Calculated properties

| formula | symmetry | system | functional | remark | result | expt. |
|---|---|---|---|---|---|---|
| Ti2VSi3 | Amm2 | at 8 GPa | PET-OMat-S (machine-learned potential) | - | lowest q = 0 optical phonon frequency ν_opt (minus sign if imaginary) 171.4 1/cm | - |
| Cu4ZrTe4 | I-42m | - | r²SCAN | - | NLO coefficient d_powder 71.7 pm/V; max. d_SHG (all polarizations parallel) 98.0 pm/V; Miller coefficient 0.088 pm/V | - |
| cubic CdS (110)/tetragonal Nd2O2Te (103) junction | - | - | r²SCAN+rVV10 | - | work of separation 0.72 J m⁻²; minimum interfacial distance 2.23 Å; interface dipole Δ 0.77 eV | - |
| Sr4PdAg | C2/c | - | r²SCAN | - | DOS at the Fermi level 0.58 per eV per atom | - |
| SrLa2TeO7 | P21/c | - | r²SCAN | - | E_above_hull 0.0 meV atom⁻¹; cohesion energy 5.75 eV/atom; crystallographic density Dx 6.34 g/cm^3; spin-orbit-corrected formation energy per atom -2.849 eV/atom | - |
| Rb4La3NpSe8 | R-3m | - | r²SCAN+rVV10 shifted to the HSE06 gap | - | refractive index in the long-wavelength limit 2.23; high-frequency dielectric constant ε∞ 4.97; 589 nm refractive index 2.45; static electronic birefringence 0.163; birefringence value (Δn) at λ = 589 nm 0.334; direct optical absorption onset E_onset at 1 μm⁻¹ 2.17 eV | - |
| crystalline RuTa deposited on amorphous Al2O3, interfacial oxygen 2 nm⁻² | - | - | r²SCAN with HSE06 band edges | a learned potential made the glass; doubtful | Schottky barrier to the valence band 4.06 eV | - |
| ordered Hg0.8Zn0.2Se0.4Te0.6 | R3m | - | rev-vdW-DF2 | doubtful: the pseudopotential, basis or grid may have caused an error | lowest q = 0 optical phonon frequency ν_opt (minus sign if imaginary) -65.78 1/cm | - |
| bulk 2H-WS2 | - | F_i diffusion, 1- charge state | HSE | r2SCAN's barrier changed by -0.12 eV from the smaller supercell to the larger, so it may not be converged in the cell's size; this method missed its lab check | E_mig (within the (0 0 1) plane) 1.27 eV | - |
| PdN2F2 | C2/m | - | r²SCAN+rVV10 | - | Vzz at the N nucleus -11.4 ×10²¹ V/m²; electric field gradient asymmetry η at the nitrogen nucleus 0.01; unsigned quadrupole coupling constant (QCC) of N 5.62 MHz; highest NQR transition frequency for N 4.22 MHz; Vzz at the F nucleus -14.4 ×10²¹ V/m²; electric field gradient asymmetry η at the fluorine nucleus 0.50 | - |
| LiAg3Ru2O6 | C2/m | temperature: 300 K | r²SCAN | - | upper cut-off frequency enclosing 50% of the integrated spectral thermal conductivity κ(ω) 60 1/cm; upper cut-off frequency enclosing 90% of the integrated spectral thermal conductivity κ(ω) 168 1/cm | - |
| GaS | R-3m | vacant Ga site | HSE | further charges may be stable | acceptor level (0/-1) above Ev 0.10 eV; acceptor level (0/-1) below Ec 2.32 eV; transition level (-1/-3) above Ev 2.13 eV; transition level (-1/-3) below Ec 0.28 eV | - |
| Sc2UO6 | P4_2/mnm | - | r²SCAN | - | E_above_hull 0.0 meV atom⁻¹; cohesion energy 7.02 eV/atom; crystallographic density Dx 6.08 g/cm^3; spin-orbit-corrected formation energy per atom -3.651 eV/atom | - |
| NbVF6 | I4/mmm | - | GGA-PBEsol | - | net spin moment 0.00 μ_B/atom | - |
| NiAl2O4 | Imma | - | PBEsol+U | without LO-TO splitting | ω_max(Γ) 755 1/cm | NiAl2O4 (alloy, Fd-3m): highest zone-centre phonon = 748 cm⁻¹ (nanostructure, Raman) |
| SrBiO(AsO4) | P-1 | - | r²SCAN | - | E_above_hull 0.0 meV atom⁻¹; cohesion energy 4.66 eV/atom; crystallographic density Dx 5.94 g/cm^3; spin-orbit-corrected formation energy per atom -1.964 eV/atom | - |
| ordered In0.5Al0.5P0.75Sb0.25 | R3m | - | HSE | - | atomic volume 25.1 Å^3/atom | - |
| Ag2GeS3 | Cc | - | HSE06 + SOC | - | intrinsic Seebeck coefficient at 900 K with DOS scattering -825 μV K⁻¹ | - |
| KNbO3 | P4mm | -4.5% uniaxial strain along [001] | DD-RSH-CAM | - | calculated VBM–CBM gap 3.64 eV | - |
| NaBa3Pu2O9 | Cm | - | r²SCAN | - | average electron effective mass 47.00 mₑ | - |
| WMoN2 | P-6m2 | - | GGA-PBEsol | - | B0 386 GPa | - |
| Ba4AgAuI2 | P2/m | - | r²SCAN+rVV10 | - | CIE L* 52; CIELAB red-green coordinate a* 14; b* (CIELAB color) 9; CIELAB chroma C* 17 | - |
| La4RuSb | P2_1/m | - | r²SCAN | - | average Bader charge of La 0.97 e; average Bader charge of Ru -2.08 e; average Bader charge of Sb -1.79 e | - |
| C14H26CoO6 | P-1 | - | HSE | - | calculated Eg^dir 3.92 eV | - |
| BaCaBiBr | R-3m | - | r²SCAN+rVV10 | - | Vzz at the Ba nucleus 0.81 ×10²¹ V/m²; electric field gradient asymmetry η at the barium nucleus 0.00; unsigned quadrupole coupling constant (QCC) of Ba 4.60 MHz; highest NQR transition frequency for Ba 2.30 MHz; Vzz at the Ca nucleus 0.61 ×10²¹ V/m²; electric field gradient asymmetry η at the calcium nucleus 0.00 | - |
| GdY7O12 | I2_12_12_1 | temperature: 600 K | r²SCAN | - | κL along a 5.3 W/mK; lattice thermal conductivity along [010] 5.2 W/mK; lattice thermal conductivity κl in the c direction 5.2 W/mK | - |
| Ac2HgPuO8 | P2/m | - | r²SCAN shifted to the HSE06 gap | - | calculated absorption onset relative to the band gap 0.08 eV; direct optical absorption onset E_onset at 10 μm⁻¹ 2.28 eV; linear absorption coefficient (direct transitions, 589 nm) 7.7 per μm; maximum theoretical PV efficiency for a 0.5-micrometer-thick absorber (direct absorption only) 25.5 % | - |
| PdCu3 | I4/mmm | spin-orbit: if heavy | r²SCAN | - | line resistivity at 8 nm linewidth and 300 K (square cross-section, r2SCAN with any spin-orbit coupling correction) 17.4 micro-ohm cm | - |
| Ni3Sb | P63/mmc | - | SCAN | doubtful: it includes the strain energy of another functional's geometry | ΔHf -0.10 eV/atom | Ni3Sb (δ, Pmmn): formation enthalpy = -0.195 eV/atom |
| MnCo2B | Cm | - | r²SCAN | - | shear modulus μ 104 GPa; elastic modulus 262 GPa | - |
| InCl | Cmcm | free carriers (electrons) | r²SCAN + SOC | - | Seebeck coefficient α for a doping density of 1e+18/cm³ at 900 K -619 μV K⁻¹; Seebeck coefficient α for a doping density of 1e+19/cm³ at 900 K -427 μV K⁻¹; Seebeck coefficient α for a doping density of 1e+20/cm³ at 900 K -236 μV K⁻¹; Seebeck coefficient α for a doping density of 1e+21/cm³ at 900 K -88 μV K⁻¹ | - |
| Cr3TeO8 | P63mc | - | r²SCAN + SOC | - | m_orb(Cr) for M ∥ c -0.026 μ_B; μ_orb of Cr (spins ∥ a) -0.030 μ_B | - |